Simulation summary

Calculations on Sn3Ge2 (Imm2) (at 2 GPa) with r2SCAN+SOC yield a volume of 29.0 Å³ per atom.
Calculations on La₃Pt₄Si₂ (#12) with r2SCAN yield a volume of 22.5 Å³ per atom.
Calculations on Li₃US₄ (#139) with r2SCAN yield a volume of 18.7 Å³ per atom.
Calculations on Ba3LaO4 (C2/m) (-1.5% biaxial strain in the (001) plane) with HSE06 yield a volume of 19.4 Å³ per atom.
With r2SCAN, we obtain for Y6CSe5 (C2/m) a volume of 22.9 Å³ per atom.
Calculations on Ag₃AuO₂ (#166) with r2SCAN yield a volume of 17.8 Å³ per atom.
With vdW-DF3-opt1, we obtain for Rb₂TeBr₃Cl₃ (#8) a volume of 31.1 Å³ per atom.
With r2SCAN, we obtain for ThPuP₂ (#166) a volume of 24.5 Å³ per atom.
Calculations on Ru₂CuAl₃ (#65) with r2SCAN yield a volume of 13.1 Å³ per atom.
With r2SCAN+rVV10, we obtain for Ag₂HgS₂ (#12) a volume of 22.7 Å³ per atom. As measured, Ag2HgS2 (P21/c) has a volume of 20.34 Å³/atom (diffraction).
With r2SCAN, we obtain for RbO3 (P21) a volume of 17.6 Å³ per atom.
Calculations on Nb (#229) (-1% uniaxial strain parallel to [001]) with r2SCAN yield a volume of 18.0 Å³ per atom. Experiment gives unstrained Nb (Im-3m) a volume of 17.98 Å³/atom (diffraction).
With r2SCAN, we obtain for ThTi6N2 (P21212) a volume of 15.6 Å³ per atom.
Calculations on La₄Y₃Mg (#123) with r2SCAN yield a volume of 35.0 Å³ per atom.
Calculations on HfPtPd₂ (#123) with LDA yield a volume of 15.2 Å³ per atom.
Calculations on CoNiRh (#11) with r2SCAN yield a volume of 11.9 Å³ per atom.
Calculations on AgAl₇ (#225) with EAM (force field) yield a volume of 16.6 Å³ per atom.
With PBEsol, we obtain for RbLiGeF₆ (#149) ((112̄0) plane strained biaxially by +2%) a volume of 15.8 Å³ per atom.
Calculations on C4H6Cl10Si4 (P-1) (at 8 GPa) with rVV10 yield a volume of 14.1 Å³ per atom. In the lab, C4H6Cl10Si4 (P-1) at ambient pressure shows a volume of 18.94 Å³/atom (293 K, diffraction).
With PET-OMAD-S (machine-learned potential), we obtain for KGaSe₂ (#122) a volume of 28.3 Å³ per atom.
Calculations on Bi₂GaSnTe₆ (#8) with r2SCAN+rVV10 yield a volume of 34.0 Å³ per atom.
Calculations on NbB (Fm-3m) with r2SCAN yield a volume of 12.2 Å³ per atom. Measurements on NbB (Cmcm) find a volume of 11.39 Å³/atom (diffraction).
Calculations on SrTiF₆ (#132) with r2SCAN yield a volume of 14.0 Å³ per atom.
Calculations on Y₄CoZn₃ (#123) with r2SCAN yield a volume of 21.9 Å³ per atom.